Calculated properties

r2SCAN+rVV10 run on SrLa5Te8 [I-4] finished: incompressibility = 52 GPa
r2SCAN run on Si9N11 [P6/m] finished: incompressibility = 189 GPa
r2SCAN run on YMgRh2 [P4/mmm] finished: incompressibility = 119 GPa
r2SCAN run on molybdenum diphosphide [Cmc2_1] finished: incompressibility = 182 GPa; vs measured: bulk modulus 238 GPa (equation-of-state fit to compression data)
r2SCAN+rVV10 run on LaPdSb [F-43m] finished: incompressibility = 86 GPa
EAM (force field) run on Co7Cu [Fm-3m] finished: incompressibility = 172 GPa
r2SCAN run on calcium samarium oxyborate [Cm] finished: incompressibility = 107 GPa
r2SCAN run on Mn5Al [Cmmm] finished: incompressibility = 86 GPa
MACE-MPA-0 (machine-learned potential) run on Ag2PbBr4 [C2/m] (remark: doubtful: the cell is unstable against strain in DFT) finished: incompressibility = 14 GPa
r2SCAN+U run on CaMn(BO3)2 [R-3] finished: incompressibility = 137 GPa
r2SCAN run on ScHTe [P-6m2] finished: incompressibility = 80 GPa
PBEsol run on AgAuAlAsS4 [P1] finished: incompressibility = 41 GPa
r2SCAN run on Zr2Nb3MoB12 [P6/mmm] finished: incompressibility = 280 GPa
PBEsol run on ordered RbI0.5Cl0.5 [Amm2] finished: incompressibility = 12 GPa
r2SCAN run on Cu3Mn4S8 [Cm] finished: incompressibility = 68 GPa
PET-OMat-S (machine-learned potential) run on Lu3RhO [R-3c] finished: incompressibility = 102 GPa
r2SCAN run on Rb2HPO4·2H2O [P21/c] finished: incompressibility = 29 GPa
r2SCAN run on MgHg4Te5 [I-4m2] finished: incompressibility = 39 GPa
PET-MAD-S 1.6 (machine-learned potential) run on YTiN2 [R-3m] finished: incompressibility = 197 GPa
PBEsol run on NaLaLi2Cl6 [R3] finished: incompressibility = 21 GPa
r2SCAN run on SrAgZn2 [Pmn21] finished: incompressibility = 45 GPa
r2SCAN run on PaNi2Al3 [P6/mmm] finished: incompressibility = 146 GPa
r2SCAN run on RuRhPd [P4/nmm] finished: incompressibility = 255 GPa
r2SCAN run on Ti3Cr2Si3 [C2/m] finished: incompressibility = 124 GPa
r2SCAN run on Cr3Rh7 [C2/m] finished: incompressibility = 224 GPa
PET-OMat-S (machine-learned potential) run on Fe3Ir [P4/mmm] finished: incompressibility = 181 GPa
r2SCAN run on SrIrIn3Ga [Pmma] finished: incompressibility = 69 GPa
r2SCAN run on bismuth cuprate [I4cm] finished: incompressibility = 48 GPa
MACE-MPA-0 (machine-learned potential) run on Mg3Sc2Rh [P4/mmm] finished: incompressibility = 52 GPa
SevenNet-0 (machine-learned potential) run on CrPt2Ni2 [C2/m] (remark: not the ground state) finished: incompressibility = 223 GPa
r2SCAN run on CaPdPtIn2 [P4/nmm] finished: incompressibility = 87 GPa
PBEsol run on Ge3ZnS4 [R-3m] finished: incompressibility = 77 GPa